DFT results

PBE0 gives GdAlO3 perovskite (space group Pnma) a calculated bandgap of 7.67 eV. In the lab, GdAlO3 (Pnma) shows an optical gap of 7.08 eV (host exciton energy).